Computed values

According to DFT (r2SCAN), LuSc5Hf2N8 [Immm] has a volume of 11.7 Å³/atom.
According to r²SCAN+rVV10, triclinic Co₂BPSe₆ [No. 2] has a volume of 18.9 Å³/atom.
According to DFT (r2SCAN), cubic NbFe₄Ru [No. 216] has a reflectance (450 nm) of 59 %, a reflectance (550 nm) of 62 %, a reflectance (633 nm) of 59 % and a reflectance (650 nm) of 59 %.
At the DFT (r2SCAN) level, rhombohedral Cs₃K₂AuBi₂ [No. 166] (+1.8% shear strain between [0001] and [11-20]) shows a hole mass (harmonic mean over directions) of 0.886 m_e, an energy relative to the unstrained cell of 0.218 meV/atom and a shear stress of 0.089 GPa.
According to DFT (r2SCAN), LaZn2Sn2 [I4/mmm] has a wavelength (dip in reflectance) of 460 nm and a reflectance (dip in reflectance) of 59 %.
At the DFT (r2SCAN) level, orthorhombic BaCu₂Zn₃ [No. 63] shows a plasma frequency of 3.87 eV, a rms Fermi velocity of 4.63 ×10⁵ m/s, a resistivity times mean free path of 16.4 ×10⁻¹⁶ Ω m², a lowest plasma frequency of 3.56 eV, a highest plasma frequency of 4.10 eV and a resistivity times mean free path along best axis of 14.6 ×10⁻¹⁶ Ω m².
According to hybrid DFT (HSE06), tetragonal W₂IrPt [No. 123] has a calculated band gap of 0.00 eV.
According to DFT (r2SCAN), tetragonal ZrTi₂Ga₅ [No. 139] has an absorption of a small sphere in water (400 to 700 nm) of 10 μm²/μm³ and an absorption of a small sphere in water (700 to 1350 nm) of 4.4 μm²/μm³.
According to DFT (r2SCAN), hexagonal Mg₃RhIr₂In₃ [No. 189] has a quadrupole coupling size (In) of 272 MHz and a highest NQR line (In) of 44.1 MHz.
At the DFT (r2SCAN) level, hexagonal LiPd [No. 187] shows a states at the Fermi level of 0.27 per eV per atom.
At the hybrid DFT (HSE06) level, 6H-Ba₄Ta₂O₉(101̄0) [No. 176] (terminated by 2 Ba (out of Ba₂Ta₂), with 2 O, O, O, 2 Ta (out of Ba₂Ta₂) and 2 O beneath, from the bulk band edges) shows a surface ionization energy of 4.81 eV.
According to r²SCAN+rVV10, triclinic CuAlCOCl₄(010) [No. 2] (terminated by a half-occupied layer of Cl, with O beneath, from the bulk band edges) has a surface electron affinity of 3.09 eV.
According to r²SCAN with HSE06 band edges, a substitutional Li impurity at the Ca site (Li_Ca) in titanite-type CaAlTaO₅ (in the growth that favours it most) has a formation energy with Fermi level at valence band top (charge +2) of 1.37 eV, a formation energy with Fermi level at valence band top (charge 0) of 2.46 eV and a formation energy with Fermi level at valence band top (charge -1) of 3.73 eV.
According to Meep, on r²SCAN, antiperovskite Ti₃InC has a wire-grid extinction ratio at 365 nm of 25.9 dB and a wire-grid transmittance at 365 nm of 65 %.
According to DFT (r2SCAN), Hf2Ni3Zn [P4mm] has an elastic constant (C11) of 206 GPa, an elastic constant (C12) of 146 GPa, an elastic constant (C13) of 116 GPa, an elastic constant (C33) of 260 GPa, an elastic constant (C44) of 50.5 GPa and an elastic constant (C66) of 116 GPa.
In the lab, unstrained Nb3Rh (Pm-3n) shows a volume of 16.73 Å³/atom (diffraction). At the DFT (PBEsol) level, A15 Nb₃Rh (+2% biaxial strain in the (111) plane) shows a volume of 16.9 Å³/atom.
According to DFT (r2SCAN), BiRh3O6 [Cmmm] (at 600 K) (remark: metallic, and in good metals electrons carry most of the heat; the lattice part leaves out scattering by electrons, so may be too high) has a lattice thermal conductivity within one 100 nm grain (a) of 4.8 W/(m K), a lattice thermal conductivity within one 100 nm grain (b) of 4.9 W/(m K) and a lattice thermal conductivity within one 100 nm grain (c) of 6.0 W/(m K).
At the r²SCAN+rVV10 level, rhombohedral Rh(SH)S [No. 160] shows a calculated band gap of 1.25 eV.
At the DFT (r2SCAN) level, hexagonal ScZnGa [No. 186] shows a shear modulus of 73.6 GPa, a Young's modulus of 174 GPa, a Poisson ratio of 0.18, a density of 5.74 g/cm³, a hydrostatic bulk modulus of 90.0 GPa and a universal anisotropy index of 0.08.
At the HSE06 + spin-orbit coupling level, monoclinic HfZrTiNi₂Pd₂As₄ [No. 6] shows a undoped conductivity over relaxation time (300 K) of 16 ×10¹⁸ per Ω m s, a undoped conductivity over relaxation time (600 K) of 19 ×10¹⁸ per Ω m s and a undoped conductivity over relaxation time (900 K) of 23 ×10¹⁸ per Ω m s.
According to r²SCAN+rVV10, a substitutional Ni impurity at the Au site (Ni_Au) in tetragonal Au₂Cu₃ [No. 83] (1 in 12) has a density of states within about 0.4 eV of the Fermi level of 0.284 states/eV per atom.
At the r²SCAN with HSE06 band edges level, NbAu2 on β-Ga2O3(001) (remark: this method failed its lab check) shows an electron barrier of 0.04 eV and a hole barrier of 4.14 eV.
At the DFT (r2SCAN) level, orthorhombic Ca₄AgZn₃ [No. 25] shows an absorption of a small sphere in water (400 to 700 nm) of 42 μm²/μm³ and an absorption of a small sphere in water (700 to 1350 nm) of 4.1 μm²/μm³.
At the DFT (r2SCAN) level, monoclinic Ca₂YNbO₆ [No. 12] shows a bulk modulus of 154 GPa.